First-principles data

[anisotropic Eliashberg theory in PBEsol] Sr2Pd2Cd (No. 71): superconducting transition temperature from anisotropic Eliashberg theory = 0.0 K
[anisotropic Eliashberg theory in PBEsol] La4Ac (No. 166): superconducting transition temperature from anisotropic Eliashberg theory = 6.9 K
[anisotropic Eliashberg theory in PBEsol] PaGe (No. 225): superconducting transition temperature from anisotropic Eliashberg theory = 0.0 K
[anisotropic Eliashberg theory in PBEsol] LiPt2Ga (No. 139): superconducting transition temperature from anisotropic Eliashberg theory = 0.0 K
[anisotropic Eliashberg theory in PBEsol] CaCuSi (No. 187): superconducting transition temperature from anisotropic Eliashberg theory = 3.4 K
[anisotropic Eliashberg theory in PBEsol] TiBe (No. 221): superconducting transition temperature from anisotropic Eliashberg theory = 0.0 K
[anisotropic Eliashberg theory in PBEsol] Zr2CN (R-3m): superconducting transition temperature from anisotropic Eliashberg theory = 1.7 K
[anisotropic Eliashberg theory in PBEsol] LaPd2B2C (No. 139): superconducting transition temperature from anisotropic Eliashberg theory = 1.3 K; vs measured: superconducting temperature = 1.8 K (LuNi2B2C type)
[anisotropic Eliashberg theory in PBEsol] SrRu2As2 (No. 139): superconducting transition temperature from anisotropic Eliashberg theory = 0.8 K
[anisotropic Eliashberg theory in PBEsol] Ac3Th (No. 123): superconducting transition temperature from anisotropic Eliashberg theory = 6.8 K
[anisotropic Eliashberg theory in PBEsol] tetragonal WSi2: superconducting transition temperature from anisotropic Eliashberg theory = 0.0 K
[anisotropic Eliashberg theory in PBEsol] CaN2 (No. 139): superconducting transition temperature from anisotropic Eliashberg theory = 1.1 K
[anisotropic Eliashberg theory in PBEsol] TlCu2Se2 (No. 139): superconducting transition temperature from anisotropic Eliashberg theory = 0.0 K
[anisotropic Eliashberg theory in PBEsol] YCuSi (No. 194): superconducting transition temperature from anisotropic Eliashberg theory = 0.1 K
[anisotropic Eliashberg theory in PBEsol] LiZnGa (P-6m2): superconducting transition temperature from anisotropic Eliashberg theory = 1.1 K
[anisotropic Eliashberg theory in PBEsol] C14 Laves phase ScTc2 (No. 194): superconducting transition temperature from anisotropic Eliashberg theory = 19.7 K; vs measured: superconducting temperature = 10.9 K